Bi2CuO4 (P4/ncc) / DFT (r2SCAN) / average volume per atom: 15.1 Å3/atom; vs measured: volume = 14.96 Å³/atom (75 K, diffraction)
LiMg3Ir2GaGe (P-3m1) / r2SCAN+rVV10 / magnetic moment per atom: 0.00 μ_B/atom
Mg5Pd4Al4 (I4/m) / DFT (r2SCAN) / bare intraband plasma frequency ħω_p: 4.42 eV / lowest principal unscreened plasma frequency: 3.74 eV / lowest plasmon energy: 13.95 eV / plasmonic FOM (−Re ε/Im ε) at 633 nm: 0.81 / solar absorptance of an opaque sample: 26 % / luminous transmittance T_lum for a 10 nm thin film: 22 %
GeSeS (I2_12_12_1) / hybrid DFT (HSE06) / calculated Eg (direct): 3.06 eV / mass density: 3.81 g cm⁻³ / energy above the convex hull of competing phases: 31 meV per atom; vs measured: GeSeS (α): density = 4 g/cm³
PtAu3 (P4/mmm), on the lattice of NiAu3 / EAM (force field) / lowest ω_opt(Γ) (< 0 if imaginary): 73.16 cm^-1
Sb2(PO4)3 (R-3) / DFT (r2SCAN) / 1D u_rms(Sb) at 0 K: 0.033 Å / 1D u_rms(P) at 0 K: 0.041 Å / 1D u_rms(O) at 0 K: 0.063 Å
HfTaSe (P4/nmm), neutral Se interstitial, 24-atom supercell / optB88-vdW / DOS within ~0.4 eV of EF: 0.356 states/eV per atom
Zn6HfO8 (Fm-3m) / optPBE-vdW / effective mass of electrons: 0.20 m_0
V3Mo3Sb2 (R32) / DFT (r2SCAN) / formation energy per atom: -0.16 eV per atom
Ta3S2 (Aem2), at T = 300 K / DFT (r2SCAN) / phonon frequency at which cumulative κ_lat reaches 50% of the total: 56 cm^-1 / phonon frequency at which cumulative κ_lat reaches 90% of the total: 131 cm^-1
Pt3Rh (Cmmm) / DFT (PBEsol) / resistivity ρ at 300 K: 9.6 uOhm cm
Ta2In2C (P-3m1) / DFT (r2SCAN) / magnetic moment per atom: 0.00 μ_B/atom
K2Mg3SiP4 (C222) / DFT (r2SCAN) / phosphorus electric field gradient (Vzz): 6.83 ×10²¹ V/m² / EFG asymmetry parameter η at the P site: 0.39
LuV(BO3)2 (R-3), temperature: 300 / hybrid DFT (HSE06) (remark: without scattering by spins) / highest principal lattice thermal conductivity at 300 K from the Peierls–Boltzmann equation with the HSE06 hybrid functional: 11.19 W/mK / κL,avg (300 K, isotopically pure, BTE, HSE06): 10.76 W/mK / BTE-calculated a-axis lattice thermal conductivity κL at T = 300 K at the HSE06 level: 11.19 W/mK / bb component of the lattice thermal conductivity tensor at 300 K (BTE with HSE06 force constants): 11.19 W/mK / HSE06 lattice thermal conductivity κ_lat in the c direction at 300 K from the phonon Boltzmann equation: 9.53 W/mK
SrFeTeO6 (P-31c) / r2SCAN+U shifted to the HSE06 gap / calculated absorption onset relative to the band gap: 0.12 eV / direct absorption onset at α = 10 μm⁻¹: 1.91 eV / α at 589 nm (direct transitions only): 8.5 per μm / η_max of an ideal 0.5 μm thick solar cell (direct transitions only): 22.2 %
CrVO3 (R3c) / r2SCAN+U / formation energy per atom: -2.44 eV per atom
SnBi (P4/nmm) / r2SCAN+rVV10 / bulk resistivity times mean free path along the axis where the product is largest: 31.4 ×10⁻¹⁶ Ω m²
Ta2NbMn9 (P1) / DFT (r2SCAN) (remark: metallic, and in good metals electrons carry most of the heat) / bulk modulus divided by modulus of rigidity: 1.04 / longitudinal sound velocity vL: 4.96 km/s / transverse sound velocity: 3.22 km/s / average speed of sound: 3.53 km/s / Debye temp.: 435 K / minimum lattice thermal conductivity: 1.1 W/mK
AuInO2 (R-3m), at T = 600 K / DFT (r2SCAN) / a-axis lattice thermal conductivity: 8.7 W/mK / b-direction phonon thermal conductivity kph: 8.7 W/mK / κ_lat (c axis): 14 W/mK
Pu2RuPb (P4/mmm) / DFT (r2SCAN) / magnetic moment per atom: 0.00 μ_B/atom
Ti4Cr2In5 (P2/m) / DFT (r2SCAN) / ωp: 2.33 eV / rms Fermi velocity ⟨v_F²⟩^(1/2): 2.94 ×10⁵ m/s / bulk resistivity × electron mean free path: 29.4 ×10⁻¹⁶ Ω m² / lowest plasma frequency ωp: 1.20 eV / largest principal plasma frequency: 3.53 eV / figure of merit ρλ along the optimal transport axis: 14.4 ×10⁻¹⁶ Ω m²
Pr2Cu2O5 (Pbam) / DFT (r2SCAN) / AFM transition temperature TN with 4f local moments omitted: 246 K / mean-field ordering temperature excluding 4f moments: 414 K / Weiss constant θ without 4f-electron moments: -234 K / magnon band width: 375 meV / maximum spin wave speed c_max: 140 km/s / lowest magnon velocity: 42 km/s
B2 TiRu (Pm-3m), electrons as charge carriers / HSE06+SOC / thermoelectric power at 900 K and a carrier density of 1e+18 cm⁻³: 7 μV K⁻¹ / thermoelectric power at 900 K and a carrier density of 1e+19 cm⁻³: 7 μV K⁻¹ / thermoelectric power at 900 K and a carrier density of 1e+20 cm⁻³: 6 μV K⁻¹ / thermoelectric power at 900 K and a carrier density of 1e+21 cm⁻³: 4 μV K⁻¹
cubic antiperovskite Sr3SiO (Pm-3m) / DFT (LDA) / K0: 58 GPa